At the MS0 level, GaAlSb2 [R3m] ((0001)-plane biaxial strain: +1.2%) shows a volume of 29.8 Å³/atom. According to r2SCAN+rVV10, Y3InO [P-1] has a volume of 25.6 Å³/atom. According to r2SCAN, YVCo3 [Pmmn] has a volume of 15.3 Å³/atom. At the r2SCAN level, Y3Au4Ge2 [C2/m] shows a volume of 21.2 Å³/atom. At the HSE06 level, Cd2HgS2Te [Cm] (P = 2 GPa) shows a volume of 27.6 Å³/atom. According to r2SCAN, Mg3Pd2Zn2Ga4 [P-3m1] has a volume of 17.3 Å³/atom. At the r2SCAN+rVV10 level, PdHg8As15 [P1] shows a volume of 24.9 Å³/atom. At the r2SCAN level, a random alloy of Al0.867Ru0.133P [F-43m] shows a volume of 20.2 Å³/atom. At the r2SCAN level, Lu5Si3C [P63/mcm] shows a volume of 20.0 Å³/atom. According to r2SCAN, Ba2Ca13Pt6In3 [C2/m] has a volume of 29.1 Å³/atom. According to r2SCAN, InGaP2 [P3m1] has a volume of 22.9 Å³/atom. At the r2SCAN+rVV10 level, RbTb2AsTe2 [P-3m1] shows a volume of 32.1 Å³/atom. Experimentally, ZnS (8-layer polytype, P63mc) has a volume of 19.71 Å³/atom (diffraction). At the PBEsol level, NaCl-type ZnS shows a volume of 15.8 Å³/atom. At the SG4 level, Pt4Zn3Au [Fmm2] shows a volume of 14.7 Å³/atom. At the LDA level, CdPb3TeSSe2 [Amm2] shows a volume of 27.5 Å³/atom. According to r2SCAN, La8IrPt2 [C2/m] has a volume of 33.0 Å³/atom. At the PET-MAD-S 1.6 (machine-learned potential) level, InAl3As3N [Pm] shows a volume of 20.3 Å³/atom. According to r2SCAN, Th8Au9In7 [F-43m] has a volume of 27.1 Å³/atom. At the r2SCAN level, a randomly substituted solid solution of Al0.75Hf0.25B2 [P6/mmm] shows a volume of 8.9 Å³/atom. At the r2SCAN level, HfMnRh2 [P4/mmm] shows a volume of 15.8 Å³/atom. At the HSE06 level, BaSrCd2Zn2 [P-3m1] shows a volume of 30.2 Å³/atom. At the r2SCAN level, Sr2Ge3 [Cmcm] shows a volume of 27.4 Å³/atom. According to CHGNet 0.3.0 (machine-learned potential), GeCu2O4 [Fddd] (+2% biaxial strain in the (110) plane) has a volume of 11.5 Å³/atom. According to r2SCAN+rVV10, K4ScNp3S8 [R-3m] has a volume of 26.0 Å³/atom.